Calculated properties

When Sb(0001) on GaN(11−20) (wurtzite structure) is calculated with r2SCAN+rVV10, the vertical distance across the interface is 2.21 Å. We ran HSE06 + SOC on Ba3Hf2Se7 (I4/mmm) and found that its intrinsic carrier density at 600 K is 7.1e+15 cm⁻³ and its intrinsic carrier density at 900 K is 3.1e+17 cm⁻³. When ZrTi6Sn4 (P6_3/mmc) is calculated with r2SCAN+rVV10, the Wulff-averaged surface energy is 1.72 J/m2, the fractional area of the dominant set of symmetry-equivalent faces on the Wulff polyhedron is 47 %, the equilibrium crystal shape (ECS) flatness is 1.049, the elongation of the Wulff shape is 1, the ECS sphericity is 0.95 and the 5 nm particle formation energy is -0.157 eV atom⁻¹. We ran r2SCAN meta-GGA on BaLaKS3 (Cmcm) (remark: doubtful: the cell's symmetry or starting geometry may have kept it from a lower structure) and found that its E_form is -1.99 eV atom⁻¹. When 1T'-tantalum ditelluride (C2/m) is calculated with r2SCAN+rVV10, the compression modulus is 41 GPa. When alpha-boron (R-3m) is calculated with r2SCAN meta-GGA, the ρ_calc is 2.48 g/cm^3, the energy relative to the most stable decomposition products is 0 meV atom⁻¹ and the cohesive energy is 6.19 eV atom⁻¹. In the lab, B (brown) shows a density of 2.37 g/cm³. In the lab, B (phase not stated) shows a cohesive energy of 565 kJ/mol (atomisation enthalpy at 298 K). When Sr3In2Ge(010) surface (Cmcm) (Sr termination above 2 Sr) is calculated with r2SCAN meta-GGA, the work function φ is 2.53 eV. When SrNi2Ir (R3m) is calculated with r2SCAN meta-GGA, the bandwidth of hyperbolic dispersion is 0.00 eV and the average interband ε₂ between 800 and 2500 nm is 41. When LiTaTeO6 (R3) is calculated with r2SCAN meta-GGA, the mean atomic volume is 11.3 Å³/atom. When LiCaN (Pnma) is calculated with perturbation theory (r2SCAN), the optical dielectric constant (AMSET input) is 5.3. We ran r2SCAN meta-GGA on Hf2TiPd4Sb4 (Pm) and found that its occupation n_5s per Sb atom is 1.5, its centroid of the occupied Sb 5s PDOS (E_F = 0) is -10.26 eV, its occupation n_5p per Sb atom is 3.6 and its centroid of the occupied Sb 5p PDOS (E_F = 0) is -3.75 eV. We ran r2SCAN meta-GGA on La2YRh (Cmcm) and found that its average Bader charge of La is 0.60 e, its average Bader charge of Y is 0.95 e and its average Bader charge of Rh is -2.14 e. When TiNi3Pt4 (I4/mmm) is calculated with r2SCAN + SOC, the magnetization due to electron spin is 0.31 T. When YHf2Ir3 (P4/mmm) is calculated with r2SCAN meta-GGA (remark: metallic, and in good metals electrons carry most of the heat), the Pugh ratio (K/G) is 5.10, the P-wave velocity V_P is 3.80 km/s, the transverse elastic wave velocity v_t is 1.50 km/s, the average elastic wave velocity v_m is 1.70 km/s, the Debye temperature (Θ_D) is 191 K and the κ_L,min is 0.54 W/(m K). We ran r2SCAN+U+rVV10 on KBaCo2Br8 (P-1) and found that its E_form is -1.23 eV atom⁻¹. We ran r2SCAN+rVV10 on P-6m2 LiPd(0001) on I4/mmm Ba2ZrS4(001) (remark: this method failed a lab check: work of separation) and found that its work of separation (WoS) is 1.04 J/m2. We ran r2SCAN meta-GGA on Na2ZnSi3O8 (P21) and found that its highest longitudinal-optic (LO) polar mode frequency is 1167 cm⁻¹. When Li2SrSnO4 (I-42m) is calculated with r2SCAN meta-GGA, the electron DOS mass m_de is 0.47 m_0, the effective density of states for electrons at room temperature is 8.1e+18 cm⁻³, the spacing of the two lowest CBs is 3.04 eV, the hole mass is 3.7 m_0, the m*_DOS,h is 7.3 m_0 and the effective DOS N_v (T = 300 K) is 5e+20 cm⁻³. We ran r2SCAN + SOC on V2RuPt (C2/m) and found that its MAE density is 0.086 MJ/m³ and its magnetic anisotropy ΔE is 0.015 meV per magnetic atom. When a Cl-site vacancy (V_Cl) in C6H5Cl2NaO4S (P2_1/c) (on the 4e position, fractional coordinates 0.42, 0.69, 0.92) is calculated with r2SCAN+rVV10 with HSE06 band edges (remark: further charges may be stable), the number of singly occupied orbitals in the 0 charge state is 1 and the number of singly occupied orbitals in the -1 charge state is 0.00. When Li2CeNpS4 (P2/m) is calculated with r2SCAN meta-GGA, the distance to the convex hull is 37 meV atom⁻¹, the cohesive energy is 4.89 eV atom⁻¹, the ρ_calc is 4.85 g/cm^3 and the formation energy per atom including spin-orbit coupling is -1.949 eV atom⁻¹. We ran r2SCAN meta-GGA on OsO2 (osmium dioxide) (P4_2/mnm) and found that its resistivity × MFP, worst axis is 19.2 ×10⁻¹⁶ Ω m². When CuBe2Cl6 (C2/c) is calculated with r2SCAN+rVV10, the electron DOS mass m_de is 9.1 m_0, the effective density of states for electrons at room temperature is 6.9e+20 cm⁻³, the energy difference from the first conduction band to the next with the same spin is 0.00 eV, the hole mass is 8.6 m_0, the m*_DOS,h is 10 m_0 and the effective DOS N_v (T = 300 K) is 8.2e+20 cm⁻³. When an O interstitial (O_i) in V2O5 (vanadium pentoxide) (Pnma) is calculated with r2SCAN+rVV10 with HSE06 band edges, the E_ZPL (hole capture, initial charge 0) is 2.11 eV. We ran r2SCAN meta-GGA on β-silicon nitride (P6_3/m) (+1% uniaxial deformation along [0001]) and found that its frequency of the lowest Γ-point optical mode (negative values denote imaginary frequencies) is 183.0 cm⁻¹, its lattice thermal conductivity at room temperature, averaged over x, y and z is 196.4 W/(m K), its lattice contribution to the thermal conductivity normal to the c axis at room temperature is 135.3 W/(m K), its lattice thermal conductivity parallel to c (300 K) is 318.6 W/(m K) and its average lattice thermal conductivity of the isotopically pure crystal at room temperature is 206.8 W/(m K). Experimentally, unstrained Si3N4 (P63/m) has a thermal conductivity of 69 W/(m K) (in the basal plane, 300 K). Experimentally, unstrained Si3N4 (β, P63/m) has a thermal conductivity of 0.3 W/(cm K) (ceramic, 298 K, hot-pressed) and a thermal conductivity of 180 W/(m K) (along c, from thermal diffusivity). We ran r2SCAN meta-GGA on NbMn2B4 (Immm) and found that its optical absorption per unit volume of a small spherical particle in water between 400 and 700 nm is 14 μm²/μm³ and its optical absorption per unit volume of a small spherical particle in water between 700 and 1350 nm is 4.4 μm²/μm³. We ran r2SCAN+U on RbK2NpBr6 (P2_1/c) and found that its on-site magnetic moment m_Np is 3.77 Bohr magnetons. When C6H8N2O2S (P-1) is calculated with r2SCAN+rVV10, the sulfur electric field gradient (V_zz) is -21.0 ×10²¹ V/m², the η_Q(S) is 0.86, the size of the S NMR quadrupolar coupling C_Q is 35.3 MHz and the highest S NQR frequency is 19.7 MHz. When Sr2Au2Ga (C2/m) is calculated with r2SCAN meta-GGA, the occupation n_5d per Au atom is 9.8, the centroid of the occupied Au 5d PDOS (E_F = 0) is -4.76 eV, the occupation n_4s per Ga atom is 1.6, the centroid of the occupied Ga 4s PDOS (E_F = 0) is -6.06 eV, the occupation n_4p per Ga atom is 2.7 and the centroid of the occupied Ga 4p PDOS (E_F = 0) is -2.47 eV. When Ni2TaSn (P6_3/mmc) is calculated with r2SCAN meta-GGA, the bandgap calculated with spin–orbit coupling (SOC) is 0.00 eV. We ran r2SCAN meta-GGA on Ba5La3Zn3TaO15 (P6_3mc) and found that its total magnetic moment per atom is 0.00 Bohr magnetons per atom. When NaSCN (sodium thiocyanate) (Pnma) is calculated with r2SCAN meta-GGA, the shear modulus μ is 7.9 GPa, the tensile modulus is 20.6 GPa, the transverse contraction ratio is 0.30, the ρ_calc is 1.79 g/cm^3, the hydrostatic bulk modulus is 17.2 GPa and the universal elastic anisotropy (A_U) is 0.62. When it is measured, the density is 1.73 g/cm³ (rhombic, 293 K).